formula, source, conventional cell volume [Å³]
"YMo6Se8 (rhombohedral, R-3, 45 atoms per cell, hexagonal axes)", measured, 907
"Ta5Si3 (tetragonal, I4/mcm, 32 atoms per cell)", measured, 491
"P2Pb4O9 (P21/c, Z = 4, diffraction)", measured, 945
"Zr3Al (Cu3Au type, Pm-3m, 4 atoms per cell)", measured, 84
"CaGa2P2 (hexagonal, P63/mmc, Z = 2, single crystal, 200 K)", measured, 208
"PdSb2 (pyrite, Pa-3, Z = 4, 298 K)", measured, 269
"TaTl2AgS4 (P21/c, Z = 4, diffraction)", measured, 826
"C5H10O3N2 (P212121, Z = 4, 12 K, diffraction)", measured, 688
"USb2O6 (C2/m, 18 atoms per cell, diffraction)", measured, 269
"LiSmGe2 (Pnma, Z = 4, 200 K, diffraction)", measured, 319
"NaInP2O7 (P21/c, 44 atoms per cell, 293 K, diffraction)", measured, 559
"CsH (rock salt, Fm-3m, Z = 4)", measured, 261
"ZrCo3B2 (P6/mmm, Z = 1, diffraction)", measured, 62
"H8C5SO3 (P-1, Z = 2, 293 K, diffraction)", measured, 325
"LiAg3Ir2O6 (C2/m, 24 atoms per cell, 298 K, diffraction)", measured, 302
"C6H4O (P21/c, 44 atoms per cell, 100 K, diffraction)", measured, 426
"Ba2YCu4O8 (Cmmm, Z = 2, 11 K, diffraction)", measured, 403
"ZnMn3O7(H2O)3 (chalcophanite, R-3, hexagonal axes, Z = 6)", measured, 1020
"SrI2O6 (P-1, 36 atoms per cell, 296 K, diffraction)", measured, 578
"NiP2Pb2O8 (P21/c, Z = 4, 293 K, diffraction)", measured, 689
"SiC (6H, P63mc, 12 atoms per cell, 298 K)", measured, 124
"V3Sn (P63/mmc, 8 atoms per cell, diffraction)", measured, 128
"KZrVF7 (Pnna, Z = 4, diffraction)", measured, 567
"Hf2Pt (Ti2Ni type, Fd-3m, Z = 32)", measured, 1940
"H8C2N5ClO (P-1, 34 atoms per cell, 120 K, diffraction)", measured, 329
"YHg3 (Ni3Sn type, P63/mmc, Z = 2)", measured, 179
"ZnI2 (CdI2 type, P-3m1, Z = 1)", measured, 102
"KHgAs (P63/mmc, Z = 2, diffraction)", measured, 175
"Y3Si2Cl5O6 (C2/m, 64 atoms per cell, diffraction)", measured, 1230
"V3Pd (Pm-3n, Z = 2, diffraction)", measured, 112
"Sr9Fe6F2 (I41, Z = 8, diffraction)", measured, 6070
"K2V3O8 (fresnoite structure, tetragonal, P4bm, Z = 2, 300 K, diffraction)", measured, 409